With r2SCAN+rVV10, we obtain for Eu3As2S8 (space group R-3c) a bulk modulus divided by modulus of rigidity of 2.99, a longitudinal wave velocity of 3.29 km s⁻¹, a shear wave velocity of 1.58 km s⁻¹, an average acoustic velocity of 1.78 km s⁻¹, a Debye temperature (ΘD) of 181 K and a minimum lattice contribution to the thermal conductivity of 0.42 W/m·K.

Calculations on the F_Se defect in defect chalcopyrite Ga2ZnSe4 with r2SCAN with HSE06 band edges (remark: further charges may be stable) yield a transition level ε(+1/-1) measured from the VBM of 1.71 eV and a transition level ε(+1/-1) measured down from the CBM of 0.81 eV.

With r2SCAN with spin–orbit coupling, we obtain for holes in BeAg2SiTe4 (space group I-4) a Seebeck coefficient at 900 K and a carrier concentration of 1e+18 cm⁻³ of 609 μV K⁻¹, a Seebeck coefficient at 900 K and a carrier concentration of 1e+19 cm⁻³ of 420 μV K⁻¹, a Seebeck coefficient at 900 K and a carrier concentration of 1e+20 cm⁻³ of 242 μV K⁻¹ and a Seebeck coefficient at 900 K and a carrier concentration of 1e+21 cm⁻³ of 107 μV K⁻¹.

Calculations on SnCdAsP (space group R3m) (at 600 kelvin) with r2SCAN+rVV10 yield a 50% thermal conductivity accumulation frequency at 100 nm grain size of 45 cm^-1 and a 90% thermal conductivity accumulation frequency at 100 nm grain size of 97 cm^-1.

Calculations on CsLaS2 (space group R-3m) with r2SCAN+rVV10 yield a bulk modulus B of 42 GPa.

With r2SCAN meta-GGA, we obtain for Al3CoZr2 (space group P63/mmc) an ε2^inter(3 eV) of 15 and an ε2^inter(5 eV) of 9.3.

Calculations on Ta3MnMg3N8 (space group R-3m) with r2SCAN meta-GGA yield an average net Bader charge per Mg atom of 1.73 e, an average net Bader charge per Mn atom of 1.60 e, an average net Bader charge per Ta atom of 2.51 e and an average net Bader charge per N atom of -1.79 e.

With r2SCAN meta-GGA, we obtain for RbVBr3 (space group P63/mmc) (+1.5% uniaxial strain along [1-100]) an average volume per atom of 31.3 Å³ per atom. In the lab, unstrained RbVBr3 (P63/mmc) shows a volume of 29.85 Å³/atom (diffraction).

With r2SCAN meta-GGA, we obtain for Li3NbO4 (space group P2/c) a bulk modulus divided by modulus of rigidity of 1.69, a longitudinal wave velocity of 6.70 km s⁻¹, a shear wave velocity of 3.85 km s⁻¹, an average acoustic velocity of 4.28 km s⁻¹, a Debye temperature (ΘD) of 606 K and a minimum lattice contribution to the thermal conductivity of 1.8 W/m·K.

Calculations on ZnAu8Sc2 (space group Immm) with r2SCAN meta-GGA yield a Sc-site Vzz of -1.85 ×10²¹ V/m², an EFG asymmetry parameter η at the Sc site of 0.50, a magnitude of the Sc quadrupole coupling constant of 9.84 MHz, a maximum scandium nuclear quadrupole resonance (NQR) frequency of 2.05 MHz, a Zn-site Vzz of 5.98 ×10²¹ V/m² and an EFG asymmetry parameter η at the Zn site of 0.26.

With r2SCAN meta-GGA, we obtain for PbK2RbF8 (space group P2/m) an E_f of -2.45 eV per atom.

With r2SCAN meta-GGA, we obtain for Sr5Ge4 (space group Pnma) an average net Bader charge per Sr atom of 1.31 e and an average net Bader charge per Ge atom of -1.64 e.

With r2SCAN+U, we obtain for HfGeMoO6 (space group P42nm) a linear pressure coefficient of Eg of 0.9 meV/GPa, a calculated ∂Eg/∂(ln V) of -0.21 eV, a calculated V(∂Eg^dir/∂V) of -0.32 eV, a normalized volume derivative of the magnetic moment, (V/M)(dM/dV) of 0.23 and a bulk modulus of 241 GPa.

Calculations on CaBi3 (space group P-1) with r2SCAN+rVV10 yield a shortest Bi–Bi bond length of 3.01 Å and a minimum calcium–bismuth bond distance d_min of 3.34 Å.

With r2SCAN shifted to the HSE06 gap, we obtain for LiCdPS4 (space group I-4) an ordinary index no at 589 nm (E ⊥ c) of 2.22 and a refractive index along the c axis at 589 nm of 2.15.

Calculations on holes in CaMg3O4 (space group Cmmm) with r2SCAN with spin–orbit coupling yield a Seebeck coefficient at 300 K and a carrier concentration of 1e+18 cm⁻³ of 588 μV K⁻¹, a Seebeck coefficient at 300 K and a carrier concentration of 1e+19 cm⁻³ of 391 μV K⁻¹, a Seebeck coefficient at 300 K and a carrier concentration of 1e+20 cm⁻³ of 211 μV K⁻¹ and a Seebeck coefficient at 300 K and a carrier concentration of 1e+21 cm⁻³ of 106 μV K⁻¹.

Calculations on CaIrO3-type ZnNaF3 with r2SCAN meta-GGA yield a maximum phonon frequency of 508 cm^-1, a highest LO phonon frequency at Γ of 508 cm^-1, a phonon band centre of 241 cm^-1, a ΘD from the first moment of the phonon DOS of 463 K, a largest phonon DOS gap of 0 cm^-1 and a zero-point energy of 44.8 meV atom⁻¹.

With SevenNet-l3i5 (machine-learned potential), we obtain for Sn2AuCu5 (space group Amm2) (-1.5% (001) biaxial strain) an average volume per atom of 15.5 Å³ per atom.

With r2SCAN+rVV10, we obtain for Ga2LaP3 (space group Imm2) a calculated band gap of 0.67 eV.

Calculations on Zn3(AsO4)2·8H2O (space group C2/m) (at 300 kelvin) with r2SCAN+rVV10 yield a κ_lat of 3.0 W/m·K, a lattice thermal conductivity κ_pure of isotopically pure material of 3.0 W/m·K, a lattice thermal conductivity including grain-boundary scattering (100 nm grains) of 2.5 W/m·K, a phonon thermal diffusivity of 1.1 mm²/s and an isochoric heat capacity Cv of 2.69 MJ/(m³ K).

With r2SCAN meta-GGA, we obtain for InMg4La5 (space group P4/mmm) a modulus of elasticity in shear of 19.3 GPa, a Young's modulus E of 49.0 GPa, a lateral contraction ratio ν of 0.27, a calculated density of 4.78 g/cm^3, a bulk modulus of 35.2 GPa and a universal elastic anisotropy index of 3.8.

Calculations on Zn(NO3)2·2H2O (space group P21/c) with r2SCAN+rVV10 yield an E_above_hull of 0.0 meV atom⁻¹, a cohesive energy Ec of 3.73 eV per atom and a calculated density of 2.70 g/cm^3.

Calculations on Sc3SbO7 (space group P21) with HSE06 hybrid DFT yield an E_f of -2.96 eV per atom.

Calculations on the N_S defect in Sn3SrS4 (space group Pm) (1b site (0.82, 0.5, 0.46), under growth conditions most favorable to the defect) with r2SCAN+rVV10 with HSE06 band edges yield a defect formation energy with EF halfway between the VBM and CBM of 1.60 eV.